Within r2SCAN, Al1 Ga2 Ir2 Ni1 V3 in Amm2 is found to have a net magnetization of 0.00 μ_B/atom.

Within PET-MAD-S 1.6 (machine-learned potential), Ca1 In1 Ir1 Sn1 in Cmc21 (pressurized to 2 GPa) is found to have an isotropic shear modulus μ (Hill approximation) of 30.93 GPa, a Young's modulus (Voigt–Reuss–Hill average) of 82.41 GPa, a ν_VRH of 0.332, a longitudinal sound velocity v_l (polycrystalline) of 3.723 km/s, a transverse wave speed c_T in a polycrystalline solid of 1.866 km/s and a Debye temperature from elastic constants of 223.2 K.

Within r²SCAN+rVV10, Bi4 Hg3 Sb2 in P-1 is found to have an elastic stiffness constant C11 of 64.4 GPa, an elastic stiffness constant C12 of 5.5 GPa, an elastic stiffness constant C13 of 3.3 GPa, an elastic stiffness constant C22 of 70.4 GPa, an elastic stiffness constant C23 of 20.4 GPa and an elastic stiffness constant C33 of 49.5 GPa.

Within r2SCAN, Sc4MgHf2 in R-3m is found to have a highest spin moment in any atom-centred sphere of 0.47 Bohr magnetons.

H4 Mg1 N12 P6 in Cmce was studied in r2SCAN, where its absolute value of eQV_zz/h at the hydrogen nucleus equals 0.227 MHz and its highest H NQR frequency equals 0.180 MHz.

Au4 Ba3 Sn2 in C2/m was studied in r2SCAN, where its ρλ figure of merit along the worst transport axis equals 75.5 ×10⁻¹⁶ Ω m² and its degree of spin polarization of the current equals 4 %.

Ta4NbW in P4/mmm was studied in r2SCAN, where its elastic stiffness constant C11 equals 318 GPa, its elastic stiffness constant C12 equals 159 GPa, its elastic stiffness constant C13 equals 164 GPa, its elastic stiffness constant C33 equals 304 GPa, its elastic stiffness constant C44 equals 58.5 GPa and its elastic stiffness constant C66 equals 50.3 GPa.

In2IrO6 in Pnnm was studied in r2SCAN, where its G equals 44.7 GPa, its modulus of elasticity equals 119 GPa, its Poisson's ratio equals 0.33, its mass density equals 7.21 g/cm3, its bulk modulus (K) equals 104 GPa and its A^U equals 1.4.

Al1 Cr1 in P4/nmm was studied in r2SCAN, where its number of 3d electrons per chromium atom in filled states equals 5.2, its occupied Cr 3d band centre relative to E_F equals -2.29 eV, its number of 3p electrons per aluminum atom in filled states equals 2.2 and its occupied Al 3p band centre relative to E_F equals -4.03 eV.

Ge2 Na1 O6 V1 in C2/c was studied in r2SCAN, where its average volume per atom equals 11.6 A^3/atom. As measured, it has a volume of 11.60 Å³/atom (diffraction).

Within r²SCAN + SOC, electrons as charge carriers in TlSe-type TlInTe2 (remark: The undoped crystal's own electrons and holes change the coefficient by 10 μV/K or more up to 10¹⁹ per cm³ at 900 K, and the second set's often at heavier doping and lower temperature too. Those values hang on the gap, and on giving electrons and holes the same relaxation time. r2SCAN usually makes a gap too narrow. HSE06 gives these bands a gap of 0.84 eV) is found to have a S (600 K, doping 1e+18 cm⁻³) of -549 μV K⁻¹, a S (600 K, doping 1e+19 cm⁻³) of -359 μV K⁻¹, a S (600 K, doping 1e+20 cm⁻³) of -188 μV K⁻¹ and a S (600 K, doping 1e+21 cm⁻³) of -69 μV K⁻¹.

H4 K2 Pd1 in I4/mmm was studied in r2SCAN, where its static relative permittivity equals 5.5.